Computed values

Within DFT (PBEsol), Ta [Im3̄m, No. 229] is found to have a mean atomic volume of 17.6 Å^3/atom. Measurements on Ta (Im-3m) find a volume of 18.01 Å³/atom (diffraction).
Na₂CaSnTe₄ [I4̄2m, No. 121] was studied in r2SCAN+rVV10, where its net spin moment equals 0.00 Bohr magnetons per atom.
Within DFT (r2SCAN), EuSiO₃ [Pm3̄m, No. 221] is found to have an E_form of -2.93 eV/atom.
Within DFT (LDA), B2 MgAg is found to have a computed E_gap of 0.00 eV. Experimentally, it has a band gap of 0 eV (metallic, no gap).
WTiSi₂ [Imm2, No. 44] was studied in DFT (PBEsol), where its E_form equals -0.38 eV/atom.
rock-salt BaSe [Fm-3m] (+1.5% biaxial strain in the (001) plane) was studied in PBE0@PBE, where its computed direct gap Eg,dir equals 3.700 eV. Experiment gives unstrained BaSe (NaCl structure, Fm-3m) a smallest direct gap of 3.66 eV (2 K, at X).
tetragonal GeS2 [I-42d] was studied in r2SCAN+D4, where its mass density equals 3.22 g cm⁻³ and its E_hull (compound itself excluded from the hull) equals -117 meV/atom. Measurements on GeS2 (orthorhombic, Fdd2) find a density of 3.01 g/cm³.
NaIn₂ [Imma, No. 74] was studied in a learned potential, harmonic, on a structure that the potential relaxed and DFT didn't, where its wavenumber of the lowest-lying q = 0 optical phonon computed with an ML potential (negative for an unstable mode) equals 47 cm^-1, its highest Γ-point phonon frequency without LO-TO splitting (machine-learning potential) equals 155 cm^-1, its minimum phonon frequency over cell-doubling q-points with a machine-learned interatomic potential (negative values denote imaginary frequencies) equals 25 cm^-1, its largest imaginary phonon frequency from a machine-learning potential (given as negative, 0 if none) equals 0 cm^-1, its maximum phonon frequency (machine-learning potential) equals 170 cm^-1 and its mean phonon frequency ⟨ω⟩ (MLIP) equals 101 cm^-1.
RbTaF₆ [P4₂/mcm, No. 132] was studied in hybrid DFT (HSE06), where its computed smallest direct gap equals 8.69 eV.
Si(111) terminated with 2/3 H and 1/3 SH under +2.5% strain was studied in r2SCAN, where its IE equals 4.92 eV and its electron affinity equals 4.33 eV.
Li₃LaBi₂ [P3̄m1, No. 164] was studied in r2SCAN, harmonic, where its band-edge frequency ratio f_upper/f_lower of the first phononic bandgap calculated with r2SCAN (1 if no gap exists) equals 1.3, its ω_max (r2SCAN) equals 361 cm^-1 and its lowest zone-center optical phonon frequency from r2SCAN (imaginary modes shown as negative) equals 63 cm^-1.
Within DFT (PBEsol), ScCu3Se3 [R-3] (at 5 GPa) is found to have a computed E_gap of 0.69 eV.
AgHgF7 [C2/c] was studied in DFT (PBE), where its mass density equals 3.90 g cm⁻³, its E_hull (compound itself excluded from the hull) equals -31 meV/atom and its atomisation energy per atom equals 2.17 eV/atom.
Within DFT (r2SCAN), tetragonal CsO₂ is found to have a (ρλ)_ab of 23.57 10⁻¹⁶ Ω m² and a c-axis resistivity scaling figure of merit (ρ0λ) of 8.195 10⁻¹⁶ Ω m².
Within DFT (r2SCAN), KV₄C₂O₂ [P3̄m1, No. 164] is found to have an E_form of -1.30 eV/atom.
TiMo₃ [P4/mmm, No. 123] was studied in PET-MAD-S 1.6 (machine-learned potential), where its lowest zone-centre optic mode frequency (negative when imaginary) equals 145.2 cm^-1.
Within evGW0 from r2SCAN, calcite-type InBO₃ is found to have a smallest direct gap from eigenvalue self-consistent GW0 of 6.31 eV.
Within DFT (PBEsol), YScSb₂ [P4/mmm, No. 123] is found to have a mass density of 5.864 g cm⁻³, an average nearest-neighbor distance ⟨dNN⟩ of 2.989 Å, a mean bond length at the Y site for 6-fold coordination of 2.989 Å and a mean bond length at the Sc site for 6-fold coordination of 2.989 Å.
Within EAM (force field), L12 MgAg₃ is found to have a shear modulus (VRH average) of 21.10 GPa, an aggregate Young's modulus Y (VRH) of 58.42 GPa, an elastic stiffness coefficient c11 of 96.67 GPa, an elastic stiffness coefficient c12 of 78.31 GPa, an elastic stiffness coefficient c44 of 36.44 GPa and a VRH Poisson's ratio of 0.385.
Na₅Mn₃O₈ [P1, No. 1] was studied in r2SCAN+U, where its mean atomic volume equals 10.4 Å^3/atom.
Within WC, a (112̄0)-oriented Si₃C surface [R3m, No. 160] (film thickness 9.9 Å) is found to have a work function φ of 4.64 eV.
Within r2SCAN+rVV10, Li₉La₂Ge₄ [C2/m, No. 12] (spin polarisation off) is found to have a mass density of 3.64 g cm⁻³, an atomisation energy per atom of 3.02 eV/atom and a D(EF) of 0.281 per eV per atom.
Within MACE-MPA-0 (machine-learned potential), RhRuZn₂ [Fm3̄m, No. 225] is found to have a lowest zone-centre optic mode frequency (negative when imaginary) of 111.3 cm^-1.
SrAgPb [P6₃/mmc, No. 194] (wavelength: 633, thickness: 10) was studied in r2SCAN+rVV10, where its minimum plasma frequency over polarization directions equals 3.37 eV, its reflectance (633 nm) equals 53 %, its −ε1/ε2 at 633 nm equals 0.02, its L* colour parameter equals 78, its a* equals -3 and its b* component in CIE L*a*b* color space equals 6.
Cu₂CoO₄ [P1̄, No. 2] (element: Li) was studied in DFT (r2SCAN), where its average lithium insertion voltage equals 3.15 V and its interstitial lithium storage capacity equals 104 mAh/g.
B1 CaO (at a pressure of 8 GPa) was studied in DFT (LDA) (remark: without LO-TO splitting), where its highest-frequency Γ mode without LO–TO splitting equals 332 cm^-1. In the lab, CaO (Fm-3m) at ambient pressure shows a highest zone-centre phonon of 311 cm⁻¹.
Within DFT (PBEsol), Cr₂CN [P6̄m2, No. 187] is found to have an E_form of -0.49 eV/atom.
Within r2SCAN+U, Ti₂OF₅ [Imm2, No. 44] is found to have a maximum on-site magnetic moment of 0.38 μ_B, a magnetisation μ0M of 0.10 T and an energy change from FM to the most stable non-FM ordering of -5 meV per magnetic atom.
AuSb₂ [Pa3̄, No. 205] was studied in DFT (LDA), where its electronic density of states near the Fermi level (within about 0.4 eV) equals 0.404 states/eV per atom.
Within r2SCAN+rVV10, Y₂Te₃ [R3̄m, No. 166] is found to have a computed E_gap of 1.22 eV.
EuCN₂ [R3̄m, No. 166] was studied in r2SCAN+U, with Eu²⁺ and U = 5 eV, where its energy position of the first unoccupied 4f state from r²SCAN+U equals 11.9 eV and its position of the highest occupied 4f level (r2SCAN+U) equals 1.4 eV.
sillimanite (Al₂SiO₅) was studied in DFT (r2SCAN), where its mass density equals 3.24 g cm⁻³, its E_hull (compound itself excluded from the hull) equals -2 meV/atom and its atomisation energy per atom equals 6.46 eV/atom. When Al2SiO5 (Pnma) is measured, the density is 3.241 g/cm³ (sillimanite, single crystal, 298 K).